Calculated properties

We ran r2SCAN+rVV10 on C10H17IO5 in P21 and found that its theoretical lowest direct bandgap including spin-orbit interaction is 4.28 eV.
We ran r2SCAN+rVV10 on triclinic tellurium(IV) oxide in P-1 and found that its theoretical lowest direct bandgap including spin-orbit interaction is 3.11 eV. As measured, TeO2 (alpha-TeO2 (paratellurite), P41212) has a smallest direct gap of 3.79 eV (powder, diffuse reflectance spectroscopy).
When tetragonal Br5Cs2OPa in I4mm is calculated with r2SCAN+rVV10, the theoretical lowest direct bandgap including spin-orbit interaction is 2.90 eV.
We ran r2SCAN+rVV10 on trigonal Cl6CsHfTl in P-31c and found that its theoretical lowest direct bandgap including spin-orbit interaction is 4.28 eV.